Measured properties

Task: give the experimental result for ZrV2O7 (cubic, Pa-3, 40 atoms per cell, ceramic, 573 K, XRD Rietveld refinement).
Answer: cell volume 682.8 Å³

Task: give the experimental result for AgInTe2 (chalcopyrite, I-42d, 16 atoms per cell, 298 K).
Answer: cell volume 518.9 Å³

Task: give the experimental result for AuSb2 (Pa-3, 12 atoms per cell).
Answer: cell volume 295.2 Å³

Q: What cell volume has been measured for SiB2Mo5 (I4/mcm, Z = 4, powder X-ray diffraction)?
A: 396.9 Å³.

Task: give the experimental result for CdGd (CsCl type, Pm-3m, 2 atoms per cell, 298 K).
Answer: cell volume 52.65 Å³

Q: What cell volume has been measured for KSmP4O12 (C2/c, Z = 4, diffraction)?
A: 964.4 Å³.

Task: give the experimental result for NdOs4As12 (filled skutterudite, Im-3, Z = 2).
Answer: cell volume 620.5 Å³

Q: What cell volume has been measured for K2EuSiSe5 (P21/c, 36 atoms per cell, 171 K, diffraction)?
A: 1024 Å³.

Task: give the experimental result for FeC2S2N2 (C2/m, 14 atoms per cell, 10 K, diffraction).
Answer: cell volume 236.9 Å³

Q: What cell volume has been measured for LaPb3 (cubic, Pm-3m, 4 atoms per cell)?
A: 117.1 Å³.

Task: give the experimental result for FeCl3 (BiI3 type, R-3, hexagonal axes, 24 atoms per cell, 4 K).
Answer: cell volume 555.6 Å³

Q: What cell volume has been measured for TiNi (B2, Pm-3m, Z = 1)?
A: 27.19 Å³.

Q: What cell volume has been measured for KRb2InF6 (Fm-3m, Z = 4, 298 K, diffraction)?
A: 751.3 Å³.

Q: What cell volume has been measured for LaSb (NaCl type, Fm-3m, Z = 4)?
A: 273.1 Å³.

Q: What cell volume has been measured for KZnSb (P63/mmc, 6 atoms per cell)?
A: 187.4 Å³.

Task: give the experimental result for C14H16MgN2O12 (P-1, Z = 1, 200 K, diffraction).
Answer: cell volume 438.7 Å³

Task: give the experimental result for GaN (zincblende, F-43m, Z = 4, transmission electron microscopy).
Answer: cell volume 93.58 Å³

Task: give the experimental result for BaNiS2 (P4/nmm, 8 atoms per cell, 300 K, synchrotron powder XRD).
Answer: cell volume 175.7 Å³

Task: give the experimental result for ZnZr (CsCl type, Pm-3m, Z = 1).
Answer: cell volume 37.13 Å³

Q: What cell volume has been measured for CrGeTe3 (R-3, hexagonal axes, 30 atoms per cell, polycrystal, X-ray diffraction)?
A: 826.2 Å³.

Q: What cell volume has been measured for NbC (fcc, Fm-3m, 8 atoms per cell)?
A: 91.12 Å³.

Q: What cell volume has been measured for C15H24N2O4 (P1, Z = 1, 296 K, diffraction)?
A: 384.8 Å³.

Task: give the experimental result for FeSi (P213, 8 atoms per cell).
Answer: cell volume 90.1 Å³

Task: give the experimental result for SeO2 (P42/mbc, Z = 8, 286 K, diffraction).
Answer: cell volume 353.9 Å³